Experimental results

[measured] YTiGe (P4/nmm, 6 atoms per cell, diffraction): unit cell volume = 125.1 Å³
[measured] Pr7O12 (R-3, hexagonal axes, 57 atoms per cell, diffraction): unit cell volume = 878.9 Å³
[measured] SrCaB5H2ClO10 (P1, 20 atoms per cell, diffraction): unit cell volume = 206.9 Å³
[measured] AuBe (β, FeSi type (B20), P213, Z = 4): unit cell volume = 101.8 Å³
[measured] Sr6Ga5N (trigonal, R-3c, hexagonal axes, 72 atoms per cell): unit cell volume = 2011 Å³
[measured] PrAlO3 (rhombohedral, R-3c, hexagonal axes, Z = 6, hexagonal cell): unit cell volume = 319.6 Å³
[measured] CsAuO (I4/mmm, 24 atoms per cell, diffraction): unit cell volume = 636.9 Å³
[measured] CuH4C4N4 (P21/c, Z = 4, 203 K, diffraction): unit cell volume = 587.9 Å³
[measured] Cs5AsP4S12 (P42/m, Z = 2, 293 K, diffraction): unit cell volume = 1348 Å³
[measured] Nb3Tl2Br9 (C2/m, 56 atoms per cell, diffraction): unit cell volume = 1614 Å³
[measured] PbNd3N (cubic antiperovskite, Pm-3m, Z = 1): unit cell volume = 130.1 Å³
[measured] FeSe (tetragonal anti-PbO type, P4/nmm, Z = 2, powder): unit cell volume = 78.66 Å³
[measured] Sr2LiCoN2 (P42/mnm, Z = 2, single crystal, 293 K, single-crystal X-ray diffraction): unit cell volume = 217 Å³
[measured] PbO2 (β, rutile structure, P42/mnm, Z = 2, powder diffraction): unit cell volume = 83.31 Å³
[measured] WGe2 (β, C11b MoSi2-type, I4/mmm, Z = 2, high-pressure synthesised phase): unit cell volume = 90.3 Å³
[measured] Cs2MnNiF6 (12L elpasolite, Cs2NaCrF6 type, R-3m, hexagonal axes, 60 atoms per cell): unit cell volume = 998.7 Å³
[measured] C5H5O3N2F3 (P21/c, 72 atoms per cell, 113 K, diffraction): unit cell volume = 735.2 Å³
[measured] NdMnSi (P4/nmm, Z = 2, powder X-ray diffraction): unit cell volume = 122.2 Å³
[measured] Rb2CuH12S2O14 (P21/c, Z = 2, 298 K, diffraction): unit cell volume = 687.1 Å³
[measured] CeMgGa (P-62m, 9 atoms per cell, diffraction): unit cell volume = 223.1 Å³
[measured] NH11NiC5O7S (P21, Z = 2, 293 K, diffraction): unit cell volume = 485 Å³
[measured] TmAl7Au3 (R-3c, hexagonal axes, 66 atoms per cell, diffraction): unit cell volume = 1159 Å³
[measured] Ba2BiDyO6 (ordered perovskite, Fm-3m, Z = 4): unit cell volume = 632.3 Å³
[measured] RbCaF3 (Pm-3m, 5 atoms per cell): unit cell volume = 88.24 Å³